Computed values

[PBE] Sc5In3 (space group P63/mcm): formation energy = -0.4 eV per atom
[r2SCAN] TiNbC (space group P3m1): lowest optical phonon at the zone centre (negative if imaginary) = 169.5 cm⁻¹
[PBE] YTi₃N₄ (space group Pm-3m): density of states within about 0.4 eV of the Fermi level = 0.425 states/eV per atom, shear modulus (Hill average) = 158.6 GPa, Young's modulus (Hill average) = 386.8 GPa, highest zone-centre vibration of the computed cell = 679.7 cm⁻¹, energy of mixing from YN and TiN in the Fm-3m structure = 225.6 meV/atom, Poisson's ratio (Hill average) = 0.220
[HSE06] CsBeF₃ (space group Pnma): calculated least direct gap = 9.23 eV
[PBEsol] ordered W₀.₅Mo₀.₅ (space group P4/nmm): volume = 16 Å³ per atom
[r2SCAN] CaHg2 (space group P6/mmm): magnetic moment = 0.0 μB per atom
[r2SCAN] NbWAl6 (space group Cmmm): bulk modulus = 148 GPa
[PBEsol] purple plague (AuAl2) (space group Fm-3m): elastic constant C44 = 52.87 GPa, Poisson's ratio (Hill average) = 0.339, longitudinal speed of sound in a polycrystal = 4.703 km/s, transverse speed of sound in a polycrystal = 2.318 km/s, elastic Debye temperature = 295.7 K; vs lab value: Debye temperature = 192 K (from 197Au recoil-free fraction, Mössbauer recoil-free fraction)
[PBE] rock-salt TaC (space group Fm-3m), at 15 GPa: density of states within about 0.2 eV of the Fermi level = 0.306 states/eV per atom, mean Fermi velocity = 9.758 10⁵ m/s, Drude plasma energy (mean over directions) = 8.390 eV, resistivity times mean free path, ρλ (mean over directions) = 6.875 10⁻¹⁶ Ω m²; vs lab value: TaC (Fm-3m) at ambient pressure: plasma energy = 7.9 eV (fit to optical phase data)
[r2SCAN+rVV10] Na₂Bi₅ (space group P4/mbm): volume = 30 Å³ per atom
[r2SCANh] KLiZnCl₄ (space group P2): calculated least direct gap = 5.98 eV, density = 2.27 g/cm³, energy above competing phases = 9 meV/atom
[PBEsol] Nowotny–Juza lithium zinc nitride: formation energy = -0.4 eV per atom; vs lab value: formation enthalpy = -137 kJ/mol, or -0.475 eV/atom (powder, high-temperature oxide melt drop solution calorimetry)
[r2SCANh] TlBO₃ (space group C2/c): magnetic moment = 0.0 μB per atom
[r2SCAN] KNiPS4 (space group I4/mcm): energy given off on taking up O2 = 5.74 eV per molecule, mass that the first step takes up as O2 = 6.2 %
[r2SCAN] NiV₃S₆ (space group P-1), spin-restricted: density = 4.29 g/cm³, cohesive energy = 4.58 eV/atom, states at Fermi level = 0.776 per eV per atom
[r2SCAN] InVO4 (space group Cmcm): bulk modulus = 87 GPa; vs lab value: bulk modulus = 69 GPa (powder, synchrotron X-ray diffraction in a diamond-anvil cell)